Simulation summary

fergusonite LaNbO4 (C2/c) was studied in r2SCAN, where its highest vibration at Γ, without the longitudinal shift equals 803 cm⁻¹, its strongest Raman line between 700 and 1400 cm⁻¹ equals 803 cm⁻¹, its scattering efficiency of the strongest Raman line between 700 and 1400 cm⁻¹ equals 320.0 10⁻⁹ per cm and steradian, its scattering efficiency of all the Raman lines between 700 and 1400 cm⁻¹, longitudinal ones aside equals 320.0 10⁻⁹ per cm and steradian and its share of the strongest Raman line between 700 and 1400 cm⁻¹ in the spectrum's area equals 23 %. As measured, it has a highest zone-centre phonon of 803.4 cm⁻¹ (monoclinic fergusonite, powder, 300 K, Raman spectroscopy).
lead zirconate titanate 50/50 (Pb2ZrTiO6) (Pmm2) was studied in r2SCANh, where its computed band gap equals 3.44 eV.
NpAl3 intermetallic (Pm-3m) was studied in r2SCAN, where its largest atomic moment equals 3.54 μB, its magnetisation equals 0.00 T, its size of the spin polarisation at Fermi level equals 0.0 % and its lead of parallel spins over the best other order equals -125 meV per magnetic atom. Measurements on it find an ordered moment of 1.3 μB (polycrystal, for Np, neutron diffraction and 237Np Mössbauer spectroscopy).
Within a learned potential, harmonic, on a structure that the potential relaxed and DFT didn't, HfCoGe (hafnium cobalt germanide) (P-62m) is found to have a lowest optical phonon at Γ (negative if imaginary) by a learned potential of 53 cm⁻¹, a highest phonon at Γ without the LO shift by a learned potential of 275 cm⁻¹, a lowest phonon among the waves that double the cell (negative if imaginary) by a learned potential of 43 cm⁻¹, a most imaginary phonon (negative, or 0 if there is none) by a learned potential of 0 cm⁻¹, a top of the phonon spectrum by a learned potential of 284 cm⁻¹ and a mean phonon frequency by a learned potential of 173 cm⁻¹.
Within r2SCAN+rVV10, cesium hexaiodotellurate(IV) (Cs2TeI6) (Fm-3m) is found to have a volume of 44.3 Å³/atom.
Within PET-OMat-S (machine-learned potential), Pt2Si (I4/mmm) (at 8 GPa) is found to have a volume of 15.2 Å³/atom. When Pt2Si (I4/mmm) at ambient pressure is measured, the volume is 15.49 Å³/atom (diffraction).
ordered Sc0.5Ga0.5N (Pmc2_1) was studied in r2SCAN, of the electrons alone, at long wavelengths, where its birefringence equals 0.037 and its refractive index equals 2.437.
Within PBEsol, ReGa4 intermetallic (Im-3m) is found to have a phonon-limited resistivity at 300 K of 54.9 μΩ cm.
CGeSnTa (Pmm2) was studied in PBE, where its longest distance from Ta to its first shell of neighbours equals 2.078 Å.
Within PBE, AgP2S6Sc (P-31c) is found to have a density of 2.68 g/cm³, an energy above competing phases of -25 meV/atom and a cohesive energy of 3.86 eV/atom.
Within HSE06, Rb2S4SiZn (I-42m) is found to have a computed band gap of 4.54 eV.
Within a learned potential (on structures that it relaxed and DFT didn't), Na6Sn2Se7 (sodium tin selenide) (C2/c) (ion: Na, by: vacancy, directions: 1) is found to have a migration barrier for Na by vacancies, by a learned potential of 0.27 eV.
ScTiAl3C4 (P63mc) was studied in r2SCAN, where its bulk modulus equals 187 GPa.
Within r2SCAN+rVV10, ClIPd (P2_1/c) is found to have a volume of 27.3 Å³/atom.
MgZn2O3 (magnesium zinc oxide) (I-4m2) was studied in PBEsol, where its lowest optical phonon at the zone centre (negative if imaginary) equals 115.6 cm⁻¹, its mean electronic relative permittivity equals 4.207, its mean lattice thermal conductivity at 300 K equals 30.27 W/(m K), its lattice thermal conductivity across the c axis at 300 K equals 34.02 W/(m K), its mean lattice thermal conductivity at 300 K with a single isotope of each element equals 32.61 W/(m K) and its long-wavelength refractive index (mean over directions) equals 2.051.
marcasite-type osmium diphosphide was studied in r2SCAN, where its density equals 9.44 g/cm³, its energy above competing phases equals -129 meV/atom and its cohesive energy equals 5.57 eV/atom. Experimentally, OsP2 (Pnnm) has a density of 9.531 g/cm³ (300 K).
Within r2SCAN+rVV10, BiHfKO6Pt (R3) is found to have a density of 9.08 g/cm³, an energy above competing phases of 43 meV/atom and a cohesive energy of 5.31 eV/atom.
Na2TiS3 (sodium titanium sulfide) (C2/m) was studied in r2SCAN, where its electronic permittivity by r2SCAN equals 7.42.
Within r2SCAN, AgCuO2 (silver copper oxide) (C2/m) is found to have a net magnetic moment of 0.00 μB/atom.
Within HSE06, NaTaO2 (P63/mmc) is found to have a computed band gap of 2.35 eV.
Within r2SCAN, Eu2RhPd2Si3 (europium rhodium palladium silicide) (Amm2) is found to have a density of 7.77 g/cm³, an energy above competing phases of 22 meV/atom, a cohesive energy of 4.90 eV/atom and a states at Fermi level of 0.84 per eV per atom.
Within r2SCAN, lead(IV) fluoride (PbF4) (I4/mmm) is found to have a density of 6.40 g/cm³, an energy above competing phases of 20 meV/atom and a cohesive energy of 3.31 eV/atom. Experiment gives it a density of 6.7 g/cm³ (293 K) and a cohesive energy of 3.02 eV per atom (heats of formation).
Pt4Be3B (platinum beryllium boride) (R3) was studied in a learned potential, on a structure that the potential relaxed and DFT didn't, where its volume by a learned potential, on a structure that it relaxed and DFT didn't equals 11.46 Å³ per atom, its formation energy by a learned potential, on a structure that it relaxed and DFT didn't equals -0.446 eV per atom and its energy above rivals by a learned potential, on a structure that it relaxed and DFT didn't equals 167 meV per atom.
MgAuSn intermetallic (P6_3mc) was studied in PBEsol, where its lowest optical phonon at the zone centre (negative if imaginary) equals 43.67 cm⁻¹, its resistivity from phonons at 300 K (in the basal plane) equals 12.08 μΩ cm, its resistivity from phonons at 300 K (along c) equals 16.68 μΩ cm, its electron-phonon coupling constant λ equals 0.432 and its electrons' mean free path at 300 K equals 10.27 nm.
barringerite (diiron phosphide) was studied in PBE, where its volume equals 11.1 Å³/atom. Experimentally, Fe2P (P-62m) has a volume of 11.42 Å³/atom (85 K, diffraction).
Li2MgCl4 (I-42m) was studied in HSEsol, where its computed least direct gap equals 6.89 eV, its density equals 1.81 g/cm³ and its energy above competing phases equals 61 meV/atom.
Y5GaAl2Si7 (yttrium gallium aluminum silicide) (P-6m2) was studied in r2SCAN, where its bulk modulus equals 88 GPa, its shear modulus equals 35 GPa and its Young's modulus equals 92 GPa.
CsNaO (Pmn21) was studied in r2SCAN+rVV10, where its net magnetic moment equals 0.00 μB/atom.
Within PBEsol, BaPbZr2O6 (barium lead zirconium oxide) (Pmm2) is found to have a static dielectric constant of 72.8.
shandite-type Ni3S2Sn2 (R-3m) was studied in r2SCAN, where its shear modulus equals 40 GPa and its Young's modulus equals 103 GPa.
Rb2AgFeCl6 (rubidium silver iron chloride) (Fm-3m) was studied in r2SCAN+U+rVV10, where its magnetisation equals 0.00 T.
MoMnP (molybdenum manganese phosphide) (P-62m) (double counting: fixed, kelvin: 600) was studied in PBEsol+DMFT at 600 K with a fixed double counting, where its magnetic ions' share of the states at the poorer edge of the gap by DMFT, taken as 0 if there is no gap or a wide band sets it equals 0.0 % and its mean lasting moment of the Mn atoms by DMFT equals 1.1 μB.